Computed values

Within MACE-MPA-0 (machine-learned potential), hexagonal AlCrMo4N2 in P-6m2, No. 187 (remark: doubtful: it relaxed to a cell whose proportions differ from the given one's by over 8%; without LO-TO splitting) is found to have a highest optical phonon frequency at Γ of 429 cm⁻¹.
Within DFT (r2SCAN), monoclinic vaterite (calcium carbonate) in C2/c, No. 15 (remark: has imaginary modes; without LO-TO splitting) is found to have a highest optical phonon frequency at Γ of 1573 cm⁻¹. In the lab, CaCO3 (Pnma) shows a highest zone-centre phonon of 1575 cm⁻¹ (298 K, Raman spectroscopy).
In5GaP5As in P3m1 (-2% biaxial strain in the (11-20) plane) was studied in PET-OMat-S (machine-learned potential) (remark: without LO-TO splitting), where its highest optical phonon frequency at Γ equals 352 cm⁻¹.
Ta5AgIn4 in P4/mmm was studied in PET-OMat-S (machine-learned potential) (remark: without LO-TO splitting), where its highest optical phonon frequency at Γ equals 174 cm⁻¹.
TiRhAg2 in I4/mmm was studied in hybrid DFT (HSE06) (remark: without LO-TO splitting), where its highest optical phonon frequency at Γ equals 234 cm⁻¹.
cubic perovskite strontium ferrate(IV) in Pm-3m, No. 221 was studied in SevenNet-0 (machine-learned potential) (remark: without LO-TO splitting), where its highest optical phonon frequency at Γ equals 462 cm⁻¹. As measured, it has a highest zone-centre phonon of 559 cm⁻¹ (cubic perovskite, 300 K, far-infrared ellipsometry).
Within DFT (r2SCAN), Rb2Li14Pb3O14 in Immm (remark: without LO-TO splitting) is found to have a highest optical phonon frequency at Γ of 685 cm⁻¹.
Within DFT (PBEsol), Ti2Cr2C3 in C2/m (remark: without LO-TO splitting) is found to have a highest optical phonon frequency at Γ of 772 cm⁻¹.
Within DFT (r2SCAN), trigonal Sc3SeTe2 in P-3m1, No. 164 (-4.5% uniaxial strain along [0001], other dimensions held) (remark: without LO-TO splitting) is found to have a highest optical phonon frequency at Γ of 249 cm⁻¹.
Within DFT (PBEsol), cubic InMnPtRh in F-43m, No. 216 (remark: without LO-TO splitting) is found to have a highest optical phonon frequency at Γ of 202 cm⁻¹.
Within DFT (PBEsol), tetragonal Ni4Pt in I4/m, No. 87 (-4.5% uniaxial strain along [110]) (remark: without LO-TO splitting) is found to have a highest optical phonon frequency at Γ of 286 cm⁻¹.
monoclinic Mg2O8Ta2V in C2/c, No. 15 was studied in r²SCAN+U (remark: without LO-TO splitting), where its highest optical phonon frequency at Γ equals 841 cm⁻¹.
Within r²SCAN+U+rVV10, FeBr2 in C2/m (remark: without LO-TO splitting) is found to have a highest optical phonon frequency at Γ of 220 cm⁻¹.
Within PET-MAD-S 1.6 (machine-learned potential), cubic In4YZr in F-43m, No. 216 (remark: without LO-TO splitting) is found to have a highest optical phonon frequency at Γ of 240 cm⁻¹.
InAlP2 in P-4m2 was studied in DFT (r2SCAN) (remark: without LO-TO splitting), where its highest optical phonon frequency at Γ equals 413 cm⁻¹.
Within DFT (r2SCAN), monoclinic AuCaO2 in C2/m, No. 12 (remark: without LO-TO splitting) is found to have a highest optical phonon frequency at Γ of 585 cm⁻¹.
Within MACE-MPA-0 (machine-learned potential), Ag2Cu5 in I4/mmm (remark: without LO-TO splitting) is found to have a highest optical phonon frequency at Γ of 221 cm⁻¹.
C11b PdZr2 (+1.5% shear strain between [110] and [001]) was studied in DFT (r2SCAN) (remark: without LO-TO splitting), where its highest optical phonon frequency at Γ equals 231 cm⁻¹.
Within PET-OMAD-S (machine-learned potential), Au5Ag in P-62m (remark: without LO-TO splitting) is found to have a highest optical phonon frequency at Γ of 149 cm⁻¹.